First-principles data

Task: estimate the r²SCAN result for O6 Ti1 Zr2 (space group P4$_{2}$/mnm).
Answer: highest principal lattice thermal conductivity (LTC) at 300 K from an r2SCAN phonon BTE calculation 5.13 W m⁻¹ K⁻¹

Task: estimate the HSE result for Nb3 O6 Y1 (space group P$\bar{6}$2m).
Answer: calculated fundamental gap including spin–orbit effects 1.89 eV and E$_{compound}$ − E$_{competing}$ phases -47 meV atom⁻¹

Q: What does r²SCAN+rVV10 give for baghdadite (Ca$_{3}$ZrSi$_{2}$O$_{9}$)?
A: The crystal cohesive energy is 6.64 eV per atom.

Q: What does r²SCAN give for F7 Rh1 Sr2 (space group P2$_{1}$/c)?
A: The 11 component of the elastic stiffness tensor in Voigt notation is 88.4 GPa, the 12 component of the elastic stiffness tensor in Voigt notation is 54.4 GPa, the 13 component of the elastic stiffness tensor in Voigt notation is 53.3 GPa, the 22 component of the elastic stiffness tensor in Voigt notation is 107 GPa, the 23 component of the elastic stiffness tensor in Voigt notation is 60.7 GPa and the 33 component of the elastic stiffness tensor in Voigt notation is 76.3 GPa.

Task: estimate the r²SCAN result for the (110) surface of Y3Ga5 (space group Pnma) (ending in half a plane of Ga over Y, Y, YGa, Ga, Ga, 2 Ga, Ga, Ga, YGa, Y, Y, 2 Ga and Y).
Answer: scalar surface stress ½ Tr f (positive if tensile) 1.5 N/m

Task: estimate the HISS result for Mo2 Nb3 Ru1(010) (space group Cmmm) (13.5 Å film) (remark: doubtful).
Answer: D(E) averaged from about 0.2 eV below to about 0.2 eV above E$_{F}$ 0.467 states/eV per atom

Task: estimate the HSE result for O9 V3 Zr1 (space group Cc).
Answer: calculated E$_{g}$ 1.8 eV

Task: estimate the r²SCAN result for LaYAg4 (space group Cmmm).
Answer: spectral extent of optical hyperbolicity 0.00 eV and average interband contribution to Im(ε) in the 800–2500 nm range 21

Q: What does RPA+ on HSE06's orbitals give for Cl migration by the interstitial mechanism in GaN (wurtzite, charge -1) (remark: this method missed its lab check)?
A: The energy barrier for diffusion within the (0 0 1) plane is 1.25 eV.

Q: What does r²SCAN+rVV10 give for Br4 I1 K1 (space group I4/mcm)?
A: The distance between the nearest iodine and bromine atoms is 2.69 Å and the distance between the nearest potassium and bromine atoms is 3.31 Å.

Q: What does r²SCAN+rVV10 give for BiPt2Te3 (space group P3m1)?
A: The elastic shear modulus is 32 GPa and the Young's modulus E is 81 GPa.

Q: What does HSE give for Na2TeO3 (space group P-3)?
A: The mean atomic volume is 15 A^3/atom.
Experiment gives Na2TeO3 (P21/c) a volume of 14.67 Å³/atom (diffraction).

Q: What does r²SCAN give for Al9 Ca2 Pt3 (space group Cmcm)?
A: The averaged Ca self-IFC is 111 N/m, the averaged Pt self-IFC is 165 N/m and the averaged Al self-IFC is 131 N/m.

Task: estimate the HSE result for NaBi2IrO6 (space group P21/c).
Answer: maximum absolute site-projected moment within Ir spheres 0.81 Bohr magnetons and maximum absolute site-projected moment within O spheres 0.24 Bohr magnetons

Q: What does r²SCAN give for omega-Hf(0001) (terminated by half a plane of Hf over 2 Hf)?
A: The perpendicular relaxation of the outermost hafnium atoms away from the slab's central plane is -0.28 Å.

Q: What does r²SCAN give for ordered Ga$_{1.75}$Al$_{0.25}$O$_{3}$ (space group P$\bar{1}$)?
A: The hole effective mass at 38° from the normal to the ab plane is 2.7 m0, the hole effective mass at 11° from the a axis is 4.3 m0 and the hole effective mass at 45° from the c axis is 9.6 m0.

Q: What does HSE give for BaNb4O11 (space group P6322)?
A: The optical dielectric constant is 5.18, the refractive index is 2.28, the optical birefringence is 0.084, the sub-bandgap reflectance is 0.152 and the electronic dipole polarizability is 30.1 Å³ per formula unit.

Task: estimate the r²SCAN result for As1 Bi1 Rh1 (space group P2$_{1}$/c).
Answer: mean Bader charge on rhodium atoms -0.33 e, mean Bader charge on bismuth atoms 0.44 e and mean Bader charge on arsenic atoms -0.10 e

Task: estimate the r²SCAN+rVV10 result for LaPdBi2 (space group P4/nmm).
Answer: DOS at E$_{F}$ with SOC 0.60 per eV per atom

Task: estimate the rVV10 result for C$_{20}$H$_{14}$N$_{2}$S$_{6}$ (space group P2$_{1}$/c) (at 4.5 GPa).
Answer: lowest optical-branch frequency at the BZ center (negative for an imaginary mode) 44.78 cm^-1

Task: estimate the HSE result for the (100) surface of BaCu3InS4 (space group Ama2) (ending in half a plane of Ba over S, from the bulk band edges).
Answer: surface EA 1.9 eV

Q: What does r²SCAN+rVV10 with HSE06 band edges give for a hexagonal Pm(0001) contact on orthorhombic Ca$_{3}$GeO(121) (remark: this method failed a lab check: a barrier's change between two metals on one substrate; 4f levels left out)?
A: The n-type SBH is 0.44 eV and the p-type SBH is 0.17 eV.

Q: What does MACE-MPA-0 (machine-learned potential) give for CoRuAl (space group I4mm)?
A: The formation energy per atom is -0.3 eV per atom.

Task: estimate the r²SCAN result for Mn3 Se6 Si2 (space group P$\bar{3}$1c).
Answer: elastic shear modulus 28.0 GPa, Young's modulus E 69.9 GPa, ν 0.25, theoretical density 4.67 g/cm3, bulk modulus of elasticity 45.1 GPa and universal anisotropy factor A$_{U}$ 0.47

Q: What does r²SCAN with HSE06 band edges give for O on the F site in F6 Sr1 Zr1 (space group Cmme) (site 8m at 0 0.08 0.15)?
A: The trap level E$_{t}$ − E$_{v}$ (0/−1) is 3.52 eV and the trap depth E$_{c}$ − E$_{t}$ (0/−1) is 5.20 eV.

Task: estimate the r²SCAN result for Pt4Cu5Al (space group P-1).
Answer: average Bader volume of Pt 18.5 Å^3, average Bader volume of Cu 10.7 Å^3 and average Bader volume of Al 5.1 Å^3

Q: What does r²SCAN give for Bi2GeO5 (space group Cmc21)?
A: The maximum squared thickness-shear coupling factor is 12.9 %, the maximum effective transverse piezoelectric coefficient e$_{31}$,f is 1.80 C/m² and the largest piezoelectric energy harvesting (PEH) figure of merit is 9.6 GPa.

Task: estimate the HSE06 + spin-orbit coupling result for p-type conduction in thorianite (ThO$_{2}$).
Answer: peak relaxation-time-normalized power factor at 300 K 61 ×10¹⁰ W/(m K² s), peak relaxation-time-normalized power factor at 600 K 120 ×10¹⁰ W/(m K² s) and peak relaxation-time-normalized power factor at 900 K 130 ×10¹⁰ W/(m K² s)

Q: What does AM05 give for Ag1 Al1 Mg2 Se4 (space group I$\bar{4}$2m)?
A: The calculated lowest direct bandgap is 1.847 eV.

Q: What does r²SCAN+U+rVV10 give for Br5 Ca1 Fe1 Tl1 (space group C2/c)?
A: The Weiss temperature is -2.0 K.

Task: estimate the r²SCAN result for Mn1 Nb1 Ti4 (space group C2/m).
Answer: real part of the dielectric constant at a wavelength of 633 nm 3.0 and imaginary part of the dielectric function at 633 nm 27

Task: estimate the r²SCAN+rVV10 result for Im-3m Fe(100) on Fm-3m LaP(100) (remark: this method failed a lab check: work of separation).
Answer: work of interfacial separation 1.79 J/m²